We ran AFQMC on the volume (with the RPA's size correction) on CaCd2P2 (P-3m1) and found that its AFQMC bulk modulus is 65.8 GPa, its AFQMC atomic volume is 22.07 Å^3/atom and its volume correction ΔV/V from AFQMC is -1.6 %. Experiment gives it a volume of 22.28 Å³/atom (diffraction).